DD-RSH-CAM gives I3Sc (R-3, no. 148) ((0001) plane strained biaxially by +1.5%) a calculated smallest direct gap of 4.254 eV.
HSE06 hybrid DFT predicts that Li3NbS3Se (R3m, no. 160) has a calculated smallest direct gap of 3.950 eV.
HSE06+D3 gives SrO4Br2 (Ccce) a calculated smallest direct gap of 3.704 eV.
r²SCAN+rVV10 gives ordered PbSe0.5Te0.5 (P4/nmm, no. 129) ((001) biaxial strain, ε∥ = +2.4%, ε⊥ = 0) a calculated smallest direct gap of 0.766 eV. Measurements on unstrained PbSe0.5Te0.5 (alloy, Fm-3m) find a band gap of 0.3 eV (300 K, optical gap).
HSE06 hybrid DFT predicts that GaO3Sb (R3m, no. 160) (cell parameters taken from SbAlO3) has a calculated smallest direct gap of 4.375 eV.
r2SCAN meta-GGA predicts that ordered Mg0.375Cd0.25Zn0.375Se (Cm, no. 8) (at a pressure of 12 GPa) has a calculated smallest direct gap of 2.143 eV.
r2SCAN meta-GGA gives Bi2Mg2Sr (I4/mmm, no. 139) ((001) plane strained biaxially by +2%) a calculated smallest direct gap of 0.446 eV.
HSE12s predicts that a two-dimensional (2D) nanosheet of 4H-Br2Cd (2-layer) has a calculated smallest direct gap of 4.459 eV and a hole mass (harmonic mean over directions) of 0.992 m_e. In experiments on bulk Br2Cd (R-3m), the band gap is 4.5 eV.
r2SCAN meta-GGA predicts that Ca2InSbO6 (C2/m) (-0.8% biaxial strain in the (100) plane) has a calculated smallest direct gap of 3.207 eV. Measurements on unstrained Ca2InSbO6 (P21/c) find a band gap of 4.5 eV (powder, diffuse reflectance).
HSE06 hybrid DFT gives the (100) face of AlSbTe3 (P-1, no. 2) (film thickness 8.1 Å) a calculated smallest direct gap of 1.777 eV.
HSE06 hybrid DFT gives the (100) face of BiFrPb (Imm2, no. 44) (film thickness 10.3 Å) a calculated smallest direct gap of 1.365 eV.
HSE06 hybrid DFT gives In2S2Se (Cc, no. 9) a calculated smallest direct gap of 2.109 eV and a hole mass (harmonic mean over directions) of 0.781 m_e.